PET-OMAD-S (machine-learned potential) run on L12 NbZn₃ finished: lowest optical phonon frequency at Γ (imaginary shown as negative) = 134.5 cm⁻¹, coefficient of linear expansion at room temperature averaged over the three principal axes = 14.00 ppm/K, macroscopic Grüneisen parameter at room temperature = 2.087, isobaric heat capacity at room temperature = 97.08 J/(mol K), third-law entropy at 298.15 K = 133.64 J/(mol K)
PBEsol run on monoclinic Ga2S3 in Cc finished: lowest optical phonon frequency at Γ (imaginary shown as negative) = 67.97 cm⁻¹, coefficient of linear expansion at room temperature averaged over the three principal axes = 9.534 ppm/K, macroscopic Grüneisen parameter at room temperature = 0.567, isobaric heat capacity at room temperature = 111.70 J/(mol K), third-law entropy at 298.15 K = 143.85 J/(mol K) [experimental value: heat capacity 112.6 J/(mol K) (monoclinic ordered metal-deficient zinc blende, powder, 298 K, Tian-Calvet and relaxation calorimetry), standard entropy 139.8 J/(mol K) (298 K)]
PBEsol run on Al3P2Sb in P3m1 finished: lowest optical phonon frequency at Γ (imaginary shown as negative) = 58.34 cm⁻¹, coefficient of linear expansion at room temperature averaged over the three principal axes = 2.938 ppm/K, CTE perpendicular to c at room temperature = 3.116 ppm/K, linear expansion coefficient α∥c at room temperature = 2.583 ppm/K, macroscopic Grüneisen parameter at room temperature = 0.408, isobaric heat capacity at room temperature = 129.30 J/(mol K)
PBEsol run on OZn finished: lowest optical phonon frequency at Γ (imaginary shown as negative) = 87.53 cm⁻¹, coefficient of linear expansion at room temperature averaged over the three principal axes = 3.253 ppm/K, macroscopic Grüneisen parameter at room temperature = 0.506, isobaric heat capacity at room temperature = 40.24 J/(mol K), third-law entropy at 298.15 K = 45.24 J/(mol K) [experimental value: linear thermal expansion coefficient 6.77 10⁻⁶/K (wurtzite), Grüneisen parameter 0.814 (zincite, 298 K), heat capacity 40.2 J/(mol K) (hexagonal, single crystal), standard entropy 43.9 J/(mol K) (wurtzite)]
PET-OMAD-S (machine-learned potential) run on marcasite-type P₂Ru finished: lowest optical phonon frequency at Γ (imaginary shown as negative) = 165.2 cm⁻¹, coefficient of linear expansion at room temperature averaged over the three principal axes = 4.785 ppm/K, macroscopic Grüneisen parameter at room temperature = 1.037, isobaric heat capacity at room temperature = 62.97 J/(mol K), third-law entropy at 298.15 K = 60.39 J/(mol K)
PBEsol run on cubic CoSe2 in Pa-3 finished: lowest optical phonon frequency at Γ (imaginary shown as negative) = 103.0 cm⁻¹, coefficient of linear expansion at room temperature averaged over the three principal axes = 10.16 ppm/K, macroscopic Grüneisen parameter at room temperature = 1.570, isobaric heat capacity at room temperature = 72.33 J/(mol K), third-law entropy at 298.15 K = 90.51 J/(mol K) [experimental value: heat capacity 75.6 J/(mol K) (298 K, slightly extrapolated from data up to 282 K, read from graph), standard entropy 97.2 J/(mol K) (298 K, slightly extrapolated from data up to 282 K, read from graph)]
LDA run on CaCl₂ in Fm3̄m finished: lowest optical phonon frequency at Γ (imaginary shown as negative) = 176.3 cm⁻¹, coefficient of linear expansion at room temperature averaged over the three principal axes = 22.00 ppm/K, macroscopic Grüneisen parameter at room temperature = 1.957, isobaric heat capacity at room temperature = 73.56 J/(mol K), third-law entropy at 298.15 K = 100.80 J/(mol K) [experimental value: CaCl2 (Pnnm): linear thermal expansion coefficient 22.3 10⁻⁶/K (300 to 463 K), standard entropy 105 J/(mol K) (298 K); CaCl2 (orthorhombic C35, Pnnm): heat capacity 72.61 J/(mol K) (298 K)]
PET-OMAD-S (machine-learned potential) run on C₂TaTi in R3̄m finished: lowest optical phonon frequency at Γ (imaginary shown as negative) = 184.2 cm⁻¹, coefficient of linear expansion at room temperature averaged over the three principal axes = 7.256 ppm/K, CTE perpendicular to c at room temperature = 7.366 ppm/K, linear expansion coefficient α∥c at room temperature = 7.037 ppm/K, macroscopic Grüneisen parameter at room temperature = 2.002, isobaric heat capacity at room temperature = 72.20 J/(mol K)
PET-OMAD-S (machine-learned potential) run on LaIr2 in Fd-3m finished: lowest optical phonon frequency at Γ (imaginary shown as negative) = 52.38 cm⁻¹, coefficient of linear expansion at room temperature averaged over the three principal axes = 9.026 ppm/K, macroscopic Grüneisen parameter at room temperature = 2.178, isobaric heat capacity at room temperature = 74.55 J/(mol K), third-law entropy at 298.15 K = 136.02 J/(mol K)
PET-OMAD-S (machine-learned potential) run on CdZnSe2 in P3m1 finished: lowest optical phonon frequency at Γ (imaginary shown as negative) = 41.24 cm⁻¹, coefficient of linear expansion at room temperature averaged over the three principal axes = 6.847 ppm/K, CTE perpendicular to c at room temperature = 11.13 ppm/K, linear expansion coefficient α∥c at room temperature = -1.715 ppm/K, macroscopic Grüneisen parameter at room temperature = 0.715, isobaric heat capacity at room temperature = 96.04 J/(mol K)
PBEsol run on cubic perovskite BaO₃Sn, at a pressure of 20 GPa finished: lowest optical phonon frequency at Γ (imaginary shown as negative) = 157.6 cm⁻¹, coefficient of linear expansion at room temperature averaged over the three principal axes = 4.846 ppm/K, macroscopic Grüneisen parameter at room temperature = 1.372, isobaric heat capacity at room temperature = 99.40 J/(mol K), third-law entropy at 298.15 K = 110.00 J/(mol K) [experimental value: BaO3Sn (Pm-3m) at ambient pressure: linear thermal expansion coefficient 9.3 10⁻⁶/K (ceramic, 300 to 1773 K, 95% dense, dilatometry)]
PBEsol run on Al₂NP in P4̄m2 finished: lowest optical phonon frequency at Γ (imaginary shown as negative) = 209.7 cm⁻¹, coefficient of linear expansion at room temperature averaged over the three principal axes = 3.743 ppm/K, macroscopic Grüneisen parameter at room temperature = 0.655, isobaric heat capacity at room temperature = 76.04 J/(mol K), third-law entropy at 298.15 K = 67.60 J/(mol K)
PBEsol run on B₂Mo in P6₃/mmc finished: lowest optical phonon frequency at Γ (imaginary shown as negative) = 203.5 cm⁻¹, coefficient of linear expansion at room temperature averaged over the three principal axes = 3.974 ppm/K, CTE perpendicular to c at room temperature = 3.958 ppm/K, linear expansion coefficient α∥c at room temperature = 4.007 ppm/K, macroscopic Grüneisen parameter at room temperature = 1.251, isobaric heat capacity at room temperature = 48.03 J/(mol K) [experimental value: B2Mo (AlB2 type, P6/mmm): linear thermal expansion coefficient 7.7 10⁻⁶/K; B2Mo (P6/mmm): linear thermal expansion coefficient 6.4 10⁻⁶/K (in the basal plane, 300 K, high-temperature X-ray powder diffraction); B2Mo (phase not stated): linear thermal expansion coefficient 10 10⁻⁶/K (along c, 300 to 900 K)]
PBEsol run on zircon-type LuO₄P in I4₁/amd finished: lowest optical phonon frequency at Γ (imaginary shown as negative) = 112.5 cm⁻¹, coefficient of linear expansion at room temperature averaged over the three principal axes = 4.533 ppm/K, CTE perpendicular to c at room temperature = 4.163 ppm/K, linear expansion coefficient α∥c at room temperature = 5.272 ppm/K, macroscopic Grüneisen parameter at room temperature = 0.859, isobaric heat capacity at room temperature = 100.98 J/(mol K) [experimental value: linear thermal expansion coefficient 6.2 10⁻⁶/K (zircon, 293 to 1273 K, dilatometer), linear thermal expansion coefficient 6 10⁻⁶/K (in the basal plane, 298 to 1273 K, high-temperature powder XRD), linear thermal expansion coefficient 7.2 10⁻⁶/K (along c, 298 to 1273 K, high-temperature powder XRD), heat capacity 99.72 J/(mol K) (298.15 K, fit to adiabatic and drop calorimetry)]
PET-OMAD-S (machine-learned potential) run on MoP in P6̄m2 finished: lowest optical phonon frequency at Γ (imaginary shown as negative) = 394.6 cm⁻¹, coefficient of linear expansion at room temperature averaged over the three principal axes = 6.391 ppm/K, CTE perpendicular to c at room temperature = 8.659 ppm/K, linear expansion coefficient α∥c at room temperature = 1.854 ppm/K, macroscopic Grüneisen parameter at room temperature = 1.622, isobaric heat capacity at room temperature = 42.66 J/(mol K)
PBEsol run on AlCuNi in P3m1 finished: lowest optical phonon frequency at Γ (imaginary shown as negative) = 110.5 cm⁻¹, coefficient of linear expansion at room temperature averaged over the three principal axes = 14.62 ppm/K, CTE perpendicular to c at room temperature = 18.05 ppm/K, linear expansion coefficient α∥c at room temperature = 7.757 ppm/K, macroscopic Grüneisen parameter at room temperature = 2.061, isobaric heat capacity at room temperature = 71.22 J/(mol K)
PBEsol run on theta-TaN in P-6m2 finished: lowest optical phonon frequency at Γ (imaginary shown as negative) = 534.0 cm⁻¹, coefficient of linear expansion at room temperature averaged over the three principal axes = 4.080 ppm/K, CTE perpendicular to c at room temperature = 4.190 ppm/K, linear expansion coefficient α∥c at room temperature = 3.859 ppm/K, macroscopic Grüneisen parameter at room temperature = 1.539, isobaric heat capacity at room temperature = 37.30 J/(mol K) [experimental value: TaN (hcp): linear thermal expansion coefficient 3.6 10⁻⁶/K; TaN (phase not stated): linear thermal expansion coefficient 3.6 10⁻⁶/K (294 to 977 K, approximate), heat capacity 41.87 J/(mol K) (298.15 K)]
PET-OMAD-S (machine-learned potential) run on AgTi₂ in I4/mmm finished: lowest optical phonon frequency at Γ (imaginary shown as negative) = 117.3 cm⁻¹, coefficient of linear expansion at room temperature averaged over the three principal axes = 11.38 ppm/K, macroscopic Grüneisen parameter at room temperature = 1.491, isobaric heat capacity at room temperature = 71.25 J/(mol K), third-law entropy at 298.15 K = 97.98 J/(mol K)
PET-OMAD-S (machine-learned potential) run on wurtzite BeO, at a pressure of 12 GPa finished: lowest optical phonon frequency at Γ (imaginary shown as negative) = 302.1 cm⁻¹, coefficient of linear expansion at room temperature averaged over the three principal axes = 2.843 ppm/K, CTE perpendicular to c at room temperature = 3.941 ppm/K, linear expansion coefficient α∥c at room temperature = 0.646 ppm/K, macroscopic Grüneisen parameter at room temperature = 0.707, isobaric heat capacity at room temperature = 24.76 J/(mol K) [experimental value: BeO (P63mc) at ambient pressure: linear thermal expansion coefficient 9 10⁻⁶/K (average value), linear thermal expansion coefficient 7.8 10⁻⁶/K (in the basal plane, 301 to 747 K), linear thermal expansion coefficient 6.3 10⁻⁶/K (along c, 301 to 525 K), Grüneisen parameter 1.19 (298 K), heat capacity 25.2 J/(mol K) (298 K)]
PET-OMAD-S (machine-learned potential) run on 2H-CuO₂Y in P6₃/mmc finished: lowest optical phonon frequency at Γ (imaginary shown as negative) = 59.26 cm⁻¹, coefficient of linear expansion at room temperature averaged over the three principal axes = 2.343 ppm/K, CTE perpendicular to c at room temperature = -2.290 ppm/K, linear expansion coefficient α∥c at room temperature = 11.61 ppm/K, macroscopic Grüneisen parameter at room temperature = 0.379, isobaric heat capacity at room temperature = 81.28 J/(mol K)
PBEsol run on Nb2SiAs in P63/mmc finished: lowest optical phonon frequency at Γ (imaginary shown as negative) = 116.1 cm⁻¹, coefficient of linear expansion at room temperature averaged over the three principal axes = 6.507 ppm/K, macroscopic Grüneisen parameter at room temperature = 1.468, isobaric heat capacity at room temperature = 90.48 J/(mol K), third-law entropy at 298.15 K = 109.52 J/(mol K)
PBEsol run on LiMgPtSn in F-43m finished: lowest optical phonon frequency at Γ (imaginary shown as negative) = 120.5 cm⁻¹, coefficient of linear expansion at room temperature averaged over the three principal axes = 15.45 ppm/K, macroscopic Grüneisen parameter at room temperature = 1.955, isobaric heat capacity at room temperature = 94.60 J/(mol K), third-law entropy at 298.15 K = 131.64 J/(mol K)
PET-OMAD-S (machine-learned potential) run on B27-BTi finished: lowest optical phonon frequency at Γ (imaginary shown as negative) = 253.5 cm⁻¹, coefficient of linear expansion at room temperature averaged over the three principal axes = 6.497 ppm/K, macroscopic Grüneisen parameter at room temperature = 1.272, isobaric heat capacity at room temperature = 35.96 J/(mol K), third-law entropy at 298.15 K = 28.08 J/(mol K) [experimental value: linear thermal expansion coefficient 8.6 10⁻⁶/K, standard entropy 30 J/(mol K) (298 K)]
PET-OMAD-S (machine-learned potential) run on Ni₂Si₂Zr in I4/mmm finished: lowest optical phonon frequency at Γ (imaginary shown as negative) = 165.7 cm⁻¹, coefficient of linear expansion at room temperature averaged over the three principal axes = 7.929 ppm/K, macroscopic Grüneisen parameter at room temperature = 1.458, isobaric heat capacity at room temperature = 110.15 J/(mol K), third-law entropy at 298.15 K = 127.10 J/(mol K)
PET-OMAD-S (machine-learned potential) run on Mg₃Sb₂ in P3̄m1 finished: lowest optical phonon frequency at Γ (imaginary shown as negative) = 75.54 cm⁻¹, coefficient of linear expansion at room temperature averaged over the three principal axes = 20.18 ppm/K, CTE perpendicular to c at room temperature = 15.64 ppm/K, linear expansion coefficient α∥c at room temperature = 29.26 ppm/K, macroscopic Grüneisen parameter at room temperature = 1.752, isobaric heat capacity at room temperature = 122.20 J/(mol K) [experimental value: linear thermal expansion coefficient 22.3 10⁻⁶/K (polycrystal, 300 to 773 K, dilatometry), linear thermal expansion coefficient 18.8 10⁻⁶/K (trigonal, CaAl2Si2-type, in the basal plane, 299 to 770 K, multi-temperature synchrotron powder XRD), linear thermal expansion coefficient 24.2 10⁻⁶/K (trigonal, CaAl2Si2-type, along c, 299 to 770 K, multi-temperature synchrotron powder XRD), heat capacity 120 J/(mol K) (290 to 373 K, mean over 17-100 C)]
PET-OMAD-S (machine-learned potential) run on HgS₂Zn in P3m1 finished: lowest optical phonon frequency at Γ (imaginary shown as negative) = 40.01 cm⁻¹, coefficient of linear expansion at room temperature averaged over the three principal axes = 4.298 ppm/K, CTE perpendicular to c at room temperature = 4.685 ppm/K, linear expansion coefficient α∥c at room temperature = 3.524 ppm/K, macroscopic Grüneisen parameter at room temperature = 0.478, isobaric heat capacity at room temperature = 92.52 J/(mol K)
PBEsol run on Cu3Au-type Ir₃Nb finished: lowest optical phonon frequency at Γ (imaginary shown as negative) = 141.0 cm⁻¹, coefficient of linear expansion at room temperature averaged over the three principal axes = 5.963 ppm/K, macroscopic Grüneisen parameter at room temperature = 2.278, isobaric heat capacity at room temperature = 97.08 J/(mol K), third-law entropy at 298.15 K = 132.08 J/(mol K)
PBEsol run on HfSe₂ in P2₁/c finished: lowest optical phonon frequency at Γ (imaginary shown as negative) = 53.86 cm⁻¹, coefficient of linear expansion at room temperature averaged over the three principal axes = 7.423 ppm/K, macroscopic Grüneisen parameter at room temperature = 0.617, isobaric heat capacity at room temperature = 72.00 J/(mol K), third-law entropy at 298.15 K = 113.37 J/(mol K)
PET-OMAD-S (machine-learned potential) run on CaCd₂Sb₂ in P3̄m1 finished: lowest optical phonon frequency at Γ (imaginary shown as negative) = 44.37 cm⁻¹, coefficient of linear expansion at room temperature averaged over the three principal axes = 20.03 ppm/K, CTE perpendicular to c at room temperature = 19.32 ppm/K, linear expansion coefficient α∥c at room temperature = 21.46 ppm/K, macroscopic Grüneisen parameter at room temperature = 1.776, isobaric heat capacity at room temperature = 125.60 J/(mol K)
PET-OMAD-S (machine-learned potential) run on alpha-Ti, at a pressure of 15 GPa finished: lowest optical phonon frequency at Γ (imaginary shown as negative) = 79.82 cm⁻¹, coefficient of linear expansion at room temperature averaged over the three principal axes = 5.474 ppm/K, macroscopic Grüneisen parameter at room temperature = 1.005, isobaric heat capacity at room temperature = 22.92 J/(mol K), third-law entropy at 298.15 K = 28.35 J/(mol K) [experimental value: Ti (P63/mmc) at ambient pressure: Grüneisen parameter 1.18; Ti (hcp, P63/mmc) at ambient pressure: heat capacity 25 J/(mol K) (300 K); Ti (α (hcp), P63/mmc) at ambient pressure: linear thermal expansion coefficient 8.5 10⁻⁶/K (293 K); Ti (α, P63/mmc) at ambient pressure: standard entropy 7.24 cal/(mol K) (298 K)]
PBEsol run on Al₃As₄In in P4̄3m finished: lowest optical phonon frequency at Γ (imaginary shown as negative) = 66.29 cm⁻¹, coefficient of linear expansion at room temperature averaged over the three principal axes = 4.269 ppm/K, macroscopic Grüneisen parameter at room temperature = 0.560, isobaric heat capacity at room temperature = 180.80 J/(mol K), third-law entropy at 298.15 K = 243.84 J/(mol K)
PET-OMAD-S (machine-learned potential) run on chalcopyrite As₂CdSn finished: lowest optical phonon frequency at Γ (imaginary shown as negative) = 47.53 cm⁻¹, coefficient of linear expansion at room temperature averaged over the three principal axes = 5.688 ppm/K, macroscopic Grüneisen parameter at room temperature = 0.649, isobaric heat capacity at room temperature = 95.60 J/(mol K), third-law entropy at 298.15 K = 159.44 J/(mol K) [experimental value: linear thermal expansion coefficient 4.7 10⁻⁶/K (300 K), heat capacity 97.6 J/(mol K), standard entropy 173.3 J/(mol K)]